When SrIr2Si2 in I4/mmm, No. 139 is calculated with PBE, the total magnetic moment per atom is 0.00 μ_B/atom. We ran r2SCAN+rVV10 on SiOSe in P21/c, No. 14 and found that its V/N is 20.9 Å³/atom. When In2(BF4)F in P-1, No. 2 is calculated with r2SCAN with independent particles and HSE06's gap, at 589 nm, the refractive-index anisotropy Δn at 589 nm (when below the direct energy gap) is 1.112 and the n at 589 nm (for ħω < direct E_g) is 2.22. We ran r2SCAN on Cu2MnO3 in Cmc21, No. 36 and found that its total magnetic moment per atom is 0.50 μ_B/atom. When Hf2Au in I4/mmm, No. 139 is calculated with PBEsol, the V/N is 19.8 Å³/atom. When it is measured, the volume is 20.19 Å³/atom (diffraction). When LiB5CH5 in P-1, No. 2 is calculated with r2SCAN, the total magnetic moment per atom is 0.00 μ_B/atom. We ran r2SCAN on titanium diantimonide (TiSb2) in I4/mcm, No. 140 (remark: doubtful) and found that its electronic density of states near the Fermi level (within about 0.2 eV) is 0.226 states/eV per atom. When Ag3BiS3 in P-1, No. 2 is calculated with r2SCAN+D4, the total magnetic moment per atom is 0.00 μ_B/atom. We ran r2SCAN on PtCuZn in I4mm, No. 107 and found that its total magnetic moment per atom is 0.00 μ_B/atom. We ran PBEsol on zinc-blende gallium antimonide in F-43m, No. 216 (-1% isotropic strain within the (001) plane) and found that its theoretical density is 5.646 g/cc, its average nearest-neighbour interatomic distance is 2.635 Å, its shortest Ga–X distance (X in the first shell) is 2.635 Å, its maximum distance from Ga to its first-shell neighbors is 2.635 Å and its strain perpendicular to the (001) plane is 0.828 %. Experimentally, unstrained GaSb (cubic, F-43m) has a density of 5.613 g/cm³ (298 K). We ran PBE on zinc-blende AlAs in F-43m and found that its B_0 is 67 GPa. As measured, it has a bulk modulus of 78.1 GPa. When BaSrHf2O6 in Pmm2, No. 25 (+2% isotropic strain within the (100) plane) is calculated with SevenNet-l3i5+D3(BJ) (machine-learned potential), the strain energy E_s is 12.68 meV per atom and the mean biaxial stress (tension positive) is 6.700 GPa. We ran r2SCAN+U on cobalt(III) fluoride (CoF3) in P1, No. 1 and found that its formation energy from the elements is -2.11 eV/atom. Experiment gives CoF3 (R-3c) a formation enthalpy of -790.36 kJ/mol (298.15 K, fluorination reaction calorimetry). When NiCuAl in I4mm, No. 107 is calculated with PBEsol, the lattice parameter a is 2.911 Å, the unit-cell edge length c is 8.280 Å, the theoretical density is 7.063 g/cc and the average nearest-neighbour interatomic distance is 2.453 Å. We ran r2SCAN on W3B2 in Cmmm, No. 65 and found that its formation energy from the elements is -0.28 eV/atom. We ran r2SCAN on IrOsO4 in Cmmm, No. 65 and found that its largest local moment is 0.25 μ_B, its saturation magnetization is 0.00 T, its absolute spin polarisation at the Fermi level is 0.0 % and its energy of the lowest non-ferromagnetic order relative to the ferromagnetic state is -10 meV per magnetic atom.